| formula | space group | case | observed | method | remark | result |
|---|---|---|---|---|---|---|
| PbI2 on Sb2Te3 | - | - | - | r2SCAN+rVV10 | - | interlayer binding energy 10.7 meV/Å^2; interlayer separation 3.73 Å; interface dipole barrier -0.0599 eV |
| intermetallic CoCu<sub>2</sub>Ga<sub>7</sub> | P4/mnc | (102) face, no spin | - | r²SCAN | - | WF 4.39 eV |
| C<sub>10</sub>H<sub>14</sub>N<sub>4</sub>O<sub>3</sub> | P-1 | at 2 GPa | C10H14N4O3 (P-1) at ambient pressure: volume = 9.83 Å³/atom (298 K, diffraction) | HSE06+D3(BJ) | doubtful: the cell isn't fully relaxed | atomic volume 8.3 Å³/atom |
| CeTcAsN | P4/nmm | - | - | r²SCAN | - | reflectance at a wavelength of 450 nm 35 %; reflectance at a wavelength of 550 nm 45 %; reflectance at a wavelength of 633 nm 45 %; reflectance at a wavelength of 650 nm 46 % |
| Sr2ScWO6 | R-3 | - | - | HSE | - | magnitude of the largest W magnetic moment within atomic spheres 0.41 μ_B |
| CaRh2GeSi | I4mm | - | - | r²SCAN | - | interband part of Im ε(ω) at a photon energy of 0.5 eV 24; interband part of Im ε(ω) at a photon energy of 0.75 eV 33; interband part of Im ε(ω) at a photon energy of 1 eV 22; interband part of Im ε(ω) at a photon energy of 1.25 eV 18; interband part of Im ε(ω) at a photon energy of 1.5 eV 20; interband part of Im ε(ω) at a photon energy of 2 eV 16 |
| Al<sub>2</sub>CO | I-42d | - | - | GAM | - | hole eff. mass (directional harmonic avg.) 1.454 m_e; VRH shear modulus G 86.57 GPa; VRH-averaged elastic modulus E 216.4 GPa; c<sub>11</sub> 192.9 GPa; c<sub>12</sub> 126.5 GPa |
| Sr2ZnAsP | Cmc21 | (010) surface, ending in Sr over P | - | r2SCAN+rVV10 | - | surface energy per unit area 0.98 J/m² |